Calculated properties

Compound; Space group; Method; Remark; Result; expt.
Ag₂SnCl₆; R3̄; r²SCAN+rVV10; -; "vib. entropy (50 K) 67.5 J/(mol K); vib. entropy (100 K) 151.2 J/(mol K); vib. entropy (200 K) 274.5 J/(mol K); vib. entropy (298 K) 356.4 J/(mol K); vib. entropy (600 K) 509.4 J/(mol K); vib. entropy (1000 K) 622.8 J/(mol K)"; -
Co21B6Sb2; Fm-3m; r²SCAN; -; "formation energy relative to the convex hull 49 meV atom⁻¹; E_coh per atom 4.96 eV/atom; density of states at the Fermi energy 0.88 per eV per atom; band-structure Sommerfeld coefficient γ_band 60.0 mJ/(mol K²); crystal density 8.87 g/cm³; ΔE_f with SOC -0.082 eV/atom"; -
hcp Sr; P6₃/mmc; GGA-PBEsol; -; "minimum optical phonon frequency ω_min at the Γ point (imaginary modes negative) 41.40 1/cm; linear CTE α_avg (300 K) 22.19 ppm/K; in-plane (⊥ c) coefficient of linear thermal expansion at 300 K 22.04 ppm/K; Grüneisen parameter at 300 K 0.982; C_p at 300 K 26.17 J/(mol K); third-law entropy at 298.15 K 54.65 J/(mol K)"; "Sr (Fm-3m): linear thermal expansion coefficient = 22.5 10⁻⁶/K (298 K, CRC Handbook value), Grüneisen parameter = 0.9, heat capacity = 26.8 J/(mol K) (298 K), standard entropy = 54.4 J/(mol K) (298 K); Sr (fcc, Fm-3m): linear thermal expansion coefficient = 22.6 10⁻⁶/K (293 K)"
W₂Ni₃Si; Amm2; r²SCAN; -; "formation energy relative to the convex hull 93 meV atom⁻¹; E_coh per atom 5.98 eV/atom; density of states at the Fermi energy 0.66 per eV per atom; band-structure Sommerfeld coefficient γ_band 9.36 mJ/(mol K²); crystal density 13.16 g/cm³; ΔE_f with SOC -0.205 eV/atom"; -
Ti₂Cr₂AlC₃ MAX phase; -; r²SCAN; -; "formation energy relative to the convex hull 0.0 meV atom⁻¹; density of states at the Fermi energy 0.20 per eV per atom; band-structure Sommerfeld coefficient γ_band 3.84 mJ/(mol K²); crystal density 4.96 g/cm³"; -
Sr₂Mg₆Si₃; P6̄2m; r²SCAN; -; "formation energy relative to the convex hull 60 meV atom⁻¹; E_coh per atom 2.79 eV/atom; density of states at the Fermi energy 0.31 per eV per atom; band-structure Sommerfeld coefficient γ_band 7.9 mJ/(mol K²); crystal density 2.50 g/cm³"; -
Hf₅Nb; P6̄2m; r²SCAN; -; "formation energy relative to the convex hull 86 meV atom⁻¹; E_coh per atom 6.29 eV/atom; density of states at the Fermi energy 1.12 per eV per atom; band-structure Sommerfeld coefficient γ_band 15.84 mJ/(mol K²); crystal density 12.59 g/cm³; ΔE_f with SOC 0.085 eV/atom"; -
Ni-alloyed AgIn (Ni site fraction 2/10 on the Ag sublattice); -; r²SCAN; it fails the test of stability; "volume change on formation from the elements -5.72 %; enthalpy of formation from the elements -0.00378 eV/atom; signed distance to the convex hull of competing phases (negative if stable) 0.092 eV/atom"; -